Computed values

Q: What does HSE06 hybrid DFT give for Zn2Si2SbAs3 (space group C2)?
A: The computed lowest direct bandgap is 1.38 eV, the computed band gap including spin-orbit coupling is 1.28 eV and the computed direct band gap with SOC is 1.28 eV.

Task: estimate the HSE06 hybrid DFT result for YAs3S6 (space group R-3).
Answer: computed lowest direct bandgap 2.60 eV and computed band gap including spin-orbit coupling 2.50 eV

Task: estimate the PBEsol-1/2 result for tetragonal BaTiO3 (space group P4mm) (on the r2SCAN structure).
Answer: computed lowest direct bandgap 3.76 eV
In experiments on it, the smallest direct gap is 3.05 eV (298 K, optical absorption).

Q: What does BEEF-vdW give for Li2ZrF6 (space group P-31m)?
A: The computed lowest direct bandgap is 6.79 eV.

Task: estimate the HSE06 hybrid DFT result for InErRb2I6 (space group R-3) (remark: 4f levels left out).
Answer: computed lowest direct bandgap 3.23 eV, computed band gap including spin-orbit coupling 3.12 eV and computed direct band gap with SOC 3.12 eV

Q: What does HSE06 hybrid DFT give for IrZn2CaO6 (space group C2/c)?
A: The computed lowest direct bandgap is 1.88 eV.

Q: What does TASK give for ZnLiN (space group F-43m) (single point on the r2SCAN geometry)?
A: The computed lowest direct bandgap is 1.48 eV.
Experiment gives it a band gap of 1.98 eV (photoacoustic spectroscopy).

Q: What does HSE06 hybrid DFT give for PuSbCl6 (space group R-3)?
A: The computed lowest direct bandgap is 3.22 eV.